Calculated properties

CuO in P42/mmc, -0.8% uniaxial strain along [100] by DFT-HSE06 (remark: without LO-TO splitting) → highest zone-center phonon frequency 516 cm⁻¹ [lab value: unstrained CuO (monoclinic (tenorite), C2/c): highest zone-centre phonon 625 cm⁻¹ (powder, 300 K, Raman spectroscopy)]
triclinic C15H15N3O5 in P-1 by r2SCAN+rVV10 → mean Bader charge (C) 0.49 e, mean Bader charge (H) 0.19 e, mean Bader charge (O) -1.25 e, mean Bader charge (N) -1.33 e
β-AlGaO3/β-(Al0.75Ga0.25)2O3 grown on β-Al0.75Ga1.25O3(−201) by a dielectric-dependent hybrid+SOC (remark: this method failed a lab check: barrier for holes) → hole barrier from the first layer into the second 0.199 eV
tetragonal Cs2PbClI5 in I4mm by r2SCAN+rVV10 → density of states within about 0.4 eV of the Fermi level 0.564 states/eV per atom
Y5As4P in I4/m by DFT-r2SCAN → states at the Fermi level 0.075 per eV per atom
monoclinic La2NiAg2 in C2/m by DFT-r2SCAN → colour CIELAB (L*) 78, colour CIELAB (a*) 2, colour CIELAB (b*) 2, colour CIELAB (C*) 3
cubic Sc2O3 in Ia-3 by PET-OMAD, Reuss's bound at 300 K, on a structure that the potential relaxed and DFT didn't → bulk modulus 167 GPa [lab value: bulk modulus 198 GPa (single crystal, equation of state)]
CuInSiSe4 in I-4 by DFT-r2SCAN (remark: signs depend on the cell's orientation) → second-harmonic coefficient (d31) 49.4 pm/V, second-harmonic coefficient (d14) 26.1 pm/V